Computed values

| formula | symmetry | lab value | method | remark | ΔHf [eV/atom] |
|---|---|---|---|---|---|
| orthorhombic perovskite OsNaO3 | - | - | r2SCAN+D4 | - | -1.46 |
| triclinic AlInCu2S2Se2 | P1, no. 1 | - | r2SCAN+SOC | doubtful: it includes the strain energy of another functional's geometry | -0.73 |
| TcSi15C16 | I-43m | - | DFT-r2SCAN | - | -0.17 |
| triclinic Mo4Nd2O15 | P-1, no. 2 | - | DFT-r2SCAN | - | -2.58 |
| monoclinic Sn2Pd2TiZr | Pm, no. 6 | - | DFT-r2SCAN | - | -0.74 |
| monoclinic Zn10AuPd3Y2 | Cm, no. 8 | - | PET-MAD-S 1.6 (machine-learned potential) | - | -0.44 |
| cubic CuPt4Ti | F-43m, no. 216 | - | r2SCAN-L | - | -0.22 |
| orthorhombic RhCoMoTa | Pmmm, no. 47 | - | PET-OMat-S (machine-learned potential) | - | -0.18 |
| AlTi3C2 MAX phase | - | - | HSEsol | - | -0.94 |
| monoclinic NbBa2N3 | C2/c, no. 15 | - | DFT-r2SCAN | - | -1.26 |
| orthorhombic FeAsO4 | C2221, no. 20 | FeAsO4 (P21/c): formation enthalpy = -899 kJ/mol (298.15 K, calorimetry) | r2SCAN+U+rVV10 | - | -1.46 |
| monoclinic FeCrSb4 | P2/m, no. 10 | - | DFT-r2SCAN | - | 0.02 |
| Cs5IF4 | C2/m | - | r2SCAN+rVV10 | - | -2.63 |
| hexagonal SnAlLa | P-6m2, no. 187 | - | RPA@r2SCAN | - | -0.67 |
| monoclinic Y2GeTe4 | C2/m, no. 12 | - | r2SCAN+rVV10 | - | -1.15 |
| Sr2LaCu | P4mm | - | r2SCAN+SOC | - | 0.03 |
| orthorhombic SnAlCuS4 | Imma, no. 74 | - | r2SCAN+rVV10 | - | -0.80 |
| tetragonal ZnAg3Sc4 | P4/mmm, no. 123 | - | DFT-r2SCAN | - | -0.30 |
| trigonal Al4N2PAs | P3m1, no. 156 | - | r2SCAN-L | - | -0.74 |
| IrCu | R-3m | - | DFT-r2SCAN | - | 0.07 |
| tetragonal ordered Fe2Sb0.25As0.75 | I4mm, no. 107 | - | DFT-HSE06 | - | -0.05 |
| orthorhombic ThMnCsS3 | Cmcm, no. 63 | - | r2SCAN+rVV10 | - | -1.72 |
| monoclinic PtBr3 | C2/c, no. 15 | PtBr3 (R-3): formation enthalpy = -30.5 kcal/mol (298 K) | DFT-PBEsol | - | -0.43 |
| trigonal UInLiCl6 | P-31c, no. 163 | - | r2SCAN+U | - | -1.84 |